Formula, Symmetry, Case, Functional, Remark, Formation energy [eV per atom], expt.
double perovskite Sr2EuRuO6, -, -, r2SCAN, -, -2.5, -
Re2O2BrCl3, C2, -, rev-vdW-DF2, -, -1.0, -
Ag1 Ni1 Si6 Sr2, "Amm2, no. 38", -, r2SCAN, -, -0.3, -
Ag2 B1 Pd6, "Fm-3m, no. 225", -, SCAN, doubtful: it includes the strain energy of another functional's geometry, -0.2, -
P2 Sr1 Tl2, "P63/mmc, no. 194", -, PBEsol, -, -0.4, -
Co1 Cu4 Ni1, "P3m1, no. 156", -, BEEF-vdW, doubtful: it includes the strain energy of another functional's geometry, 0.1, -
BiPt2Se3, P-3m1, -, r2SCAN+rVV10, -, -0.4, -
Cu1 Mo2 Ru1, "Fm-3m, no. 225", -, r2SCAN, -, 0.5, -
Cl6 K1 Mn1 Pu1, "P-31c, no. 163", -, r2SCAN+U, -, -2.1, -
Ba2In3Ga4Al, P-4m2, -, r2SCAN, -, -0.5, -
Mg2Rh2O5, Pbam, no spin, r2SCAN+U, -, -1.9, -
B1 Cl12 La7, "R-3, no. 148", -, r2SCAN+rVV10, -, -2.3, -
Ge2 Pd6 Si1, "P-62m, no. 189", -, PET-OMat-S (machine-learned potential), -, -0.6, -
cubanite (CuFe2S3), "Pnma, no. 62", -, r2SCAN+rVV10, -, -0.5, -
rosiaite-type MnSb2O6, -, -, LDA, -, -1.7, -
Al1 Ge1 Na1, "P4/nmm, no. 129", -, r2SCAN+rVV10, -, -0.3, -
LiCo2TeO6, P1, -, r2SCAN+U, -, -1.4, -
CsKWF6, P-31c, -, r2SCAN+U, -, -2.9, -
Cd1 Hg1 S3 Zn1, "Pmm2, no. 25", -, PET-OMat-S (machine-learned potential), -, -0.5, -
Pt2 Rh1 Sn1, "P4/mmm, no. 123", -, LDA, -, -0.4, -
Fe1 Ru5 Sc6, "Immm, no. 71", -, r2SCAN, -, -0.5, -
Ca4 Ga1 Ni1, "C2/c, no. 15", -, r2SCAN, -, -0.2, -
Cl1 Cr2 I1 Se2, "Pmm2, no. 25", -, TM, doubtful: it includes the strain energy of another functional's geometry, -0.8, -
Na1 Sm1 Te2, "R-3m, no. 166", -, r2SCAN, -, -1.5, -
Al3 Hf2 Ru1, "P63/mmc, no. 194", -, BEEF-vdW, doubtful: it includes the strain energy of another functional's geometry, -0.6, -
Ba3 Cl1 O10 P3, "Pca21, no. 29", -, revPBE+D3, -, -2.7, -
B1 Ru2 Si2 Y2, "C2/m, no. 12", -, r2SCAN, -, -0.9, -
Ca2 Ga1 N1 Pb1, "P21/m, no. 11", -, r2SCAN, -, -0.8, -
cubic Laves phase ZrCo2, -, on the r2SCAN structure, RPA, from hcp Zr and ferromagnetic hcp Co, -0.2, "formation enthalpy -107 kJ/mol (298 K, direct synthesis calorimetry)"
Am2 Cl6 Tl1, "P-31m, no. 162", -, r2SCAN+rVV10, -, -2.2, -
Bi1 Hf1 P1 Zr1, "P63mc, no. 186", -, r2SCAN, -, -1.0, -
BaRuIrO6, P312, -, r2SCAN, -, -1.5, -